Simulation summary

Within r2SCAN, GdHf3H8 in Pm-3m (remark: the magnetic order is undecided) is found to have a magnetic moment per atom of 0.60 μB per atom.

Within LDA, TaHfC2 in P-3m1 is found to have a lowest zone-center optical phonon frequency (negative if imaginary) of 43.83 cm^-1.

Within LDA, rock-salt CaO in Fm-3m (P = 8 GPa) is found to have a c44 of 81.15 GPa, a VRH Poisson's ratio of 0.249, a longitudinal wave velocity of the polycrystalline aggregate of 8.873 km s⁻¹, a transverse wave speed c_T in a polycrystalline solid of 5.131 km s⁻¹ and a θ_D from elastic constants of 733.4 K. In the lab, CaO (Fm-3m) at ambient pressure shows a C44 of 81 GPa (single crystal, single-crystal ultrasonics), a longitudinal speed of sound of 8.12 km/s (298 K) and a transverse speed of sound of 4.905 km/s (300 K, isotropic average from elastic moduli). In the lab, CaO (lime, Fm-3m) at ambient pressure shows a Debye temperature of 654 K (from elastic constants). In the lab, CaO (rock salt, Fm-3m) at ambient pressure shows a Poisson's ratio of 0.223 (273 K, Hill average of single-crystal constants, ultrasonic pulse).

ordered NiGe0.5Si0.5 in P21/m (P = 6 GPa) was studied in PBE, where its computed E_g equals 0.00 eV.